indium phosphide, under biaxial strain of +0.75% in the (001) plane
functional: DFT-LDA
hole eff. mass (directional harmonic avg.): 0.076 m0
expt.: unstrained InP (F-43m): hole mass = 0.6 m_e (298 K, density-of-states)

BrOTl3 in Pmma, no. 51
functional: r2SCAN+rVV10
conduction-band effective mass: 0.25 m0

Br2SeSn2 in R-3m, no. 166
functional: r2SCAN+rVV10
density: 5.11 g cm⁻³
ΔE vs. competing phases: 63 meV atom⁻¹
cohesive energy: 3.15 eV/atom

F7In2Tl3 in Amm2, no. 38
functional: r2SCAN meta-GGA
magnetic moment: 0.00 μB per atom

CN4Th2 in P6_3/mmc, no. 194
functional: r2SCAN, of the electrons alone, at long wavelengths
refractive index: 2.360
birefringence Δn: 0.245

chalcopyrite copper aluminum disulfide, substitutional P impurity at the S site
functional: the study of a defect (r2SCAN+rVV10, against HSE06's band edges)
mid-gap defect formation energy in the most favourable chemical-potential limit: 0.65 eV

CsK2Li3Sb2 in R-3m, temperature: 300
functional: Boltzmann equation in PET-MAD, on a structure that the potential relaxed and DFT didn't
relative weight of the Wigner coherence term in κ_lat at 300 K (BTE with an ML interatomic potential): 12 %
four-phonon scattering fraction for heat-carrying phonons at 300 K (BTE, MLIP): 11 %
phonon MFP at 50% of cumulative κL at 300 K from the Boltzmann transport equation with an MLIP: 3.2 nm

BaMg2Sb2 in P-3m1, no. 164, under an applied pressure of 4.5 GPa
functional: AM05
volume per atom: 29.0 A^3/atom
expt.: BaMg2Sb2 (P-3m1) at ambient pressure: volume = 31.92 Å³/atom (diffraction)

layered LiO2Ti
functional: r2SCAN meta-GGA
density: 3.95 g cm⁻³
cohesive energy: 5.82 eV/atom
N(EF): 0.269 per eV per atom
expt.: LiO2Ti (Fm-3m): density = 3.8 g/cm³ (powder, cubic, disordered Li and Ti)

GaScAl2N4 in R-3m
functional: DFT (PBE)
remark: doubtful: it includes the strain energy of another functional's geometry
E_form: -1.21 eV/atom

vacancy-ordered double perovskite cesium zirconium chloride
functional: r2SCAN+rVV10
density: 3.45 g cm⁻³
ΔE vs. competing phases: -161 meV atom⁻¹
cohesive energy: 4.11 eV/atom
expt.: density = 3.33 g/cm³ (cubic)

GaHSnSr in P3m1, no. 156, under biaxial strain of +0.8% in the (0001) plane
functional: DFT (PBEsol)
remark: without LO-TO splitting
maximum zone-center phonon frequency (no LO-TO splitting): 1194 1/cm

CoO6SrTe in P312, no. 149
functional: r2SCAN meta-GGA
remark: the magnetic order is undecided
magnetic moment: 0.11 μB per atom

CuKMnSe2 in Cccm, no. 66
functional: r2SCAN+rVV10
volume per atom: 22.2 A^3/atom

LiBaP in P-6m2
functional: r2SCAN meta-GGA
high-frequency relative permittivity: 7.67
min. optical phonon freq.: 113 1/cm
maximum zone-center phonon frequency with LO-TO splitting: 412 1/cm
vibrational frequency of lithium moving in phase with its own copies: 346 1/cm

B2 MgRh
functional: rev-vdW-DF2
volume per atom: 14.9 A^3/atom
expt.: volume = 14.88 Å³/atom (diffraction)

BeNa2O4Si in I-4, no. 82
functional: r2SCAN meta-GGA
remark: without LO-TO splitting
maximum zone-center phonon frequency (no LO-TO splitting): 921 1/cm

Ca3NSi in Pm-3m, no. 221, at the lattice parameters of Ca3GeN
functional: r2SCAN meta-GGA
electronic mean free path ℓ at 300 K: 3.912 nm

vacancy-ordered double perovskite rubidium hexachlorostannate
functional: GW (G₀W₀@PBE)
computed minimum direct energy gap: 5.075 eV
expt.: optical gap = 4.42 eV (powder, diffuse reflectance)

Al3MgRh4 in P4/mmm, no. 123
functional: r2SCAN, harmonic
lowest Γ-point optical phonon frequency (r2SCAN, negative if imaginary): 143 1/cm
ω_max(Γ) (r2SCAN, no LO-TO splitting): 402 1/cm
r2SCAN frequency of the softest cell-doubling mode (imaginary shown as negative): 96 1/cm
largest imaginary phonon frequency (r2SCAN, given as negative, 0 if none): 0 1/cm
highest lattice vibrational frequency from the r2SCAN meta-GGA: 402 1/cm
phonon DOS centroid (r2SCAN): 239 1/cm

BiCs2Na in P6_3/mmc, no. 194
functional: r2SCAN+rVV10
magnetic moment: 0.00 μB per atom

zinc selenide, under an applied pressure of 2 GPa
functional: DFT (PBEsol)
conduction-band effective mass: 0.10 m0
expt.: ZnSe (cubic, F-43m) at ambient pressure: electron mass = 0.17 m_e

NaCdBi in F-43m
functional: PET-OMAD
MLIP-predicted thermal pressure coefficient αK_T at 300 K: 2.36 MPa/K

KLiTe in P4/nmm, no. 129, carriers: holes
functional: PBEsol, with HSE06's band energies
hole mobility μh along the most favorable axis, calculated with full matrix elements: 18 cm²/Vs
μp in the basal plane of a uniaxial (tetragonal, trigonal or hexagonal) crystal: 18 cm²/Vs
μh along c (tetragonal, trigonal or hexagonal): 0 cm²/Vs
μ(m*_DOS/m0)^(3/2) for holes: 25 cm²/Vs
hole transport relaxation time τh: 6 fs
magnitude of the Seebeck coefficient at a hole concentration of 10¹⁸ cm⁻³ in that model: 520 uV/K

Co2Sc6Sn in Immm, no. 71
functional: DFT (PBE)
bulk elastic modulus: 77 GPa

BaNb4O6 in P4/mmm
functional: r2SCAN+rVV10
volume per atom: 13.0 A^3/atom

EuO6SrZr2 in Pmn2_1, no. 31
functional: r2SCAN meta-GGA
E_form: -3.58 eV/atom

CsCl-type AgSc
functional: DFT (PBEsol)
electronic density of states near the Fermi level (within about 0.2 eV): 0.822 states/eV per atom
ħω_p (directional average): 5.033 eV
orientationally averaged ρλ figure of merit: 10.21 10⁻¹⁶ Ω m²

O6Sb2W in P2_1, no. 4
functional: r2SCAN meta-GGA
magnetic moment: 0.00 μB per atom

ThNbN3 in R3c
functional: r2SCAN meta-GGA
density: 9.09 g cm⁻³
cohesive energy: 6.94 eV/atom

copper(II) chloride in I-42d, no. 122
functional: r2SCAN meta-GGA
ferromagnetic stabilization energy relative to the lowest competing magnetic order: -23 meV per magnetic atom

ordered PtGe0.5Si0.5 in P4/mmm, no. 123
functional: r2SCAN meta-GGA
frequency of the lowest Γ-point optical mode (negative values denote imaginary frequencies): -68.24 1/cm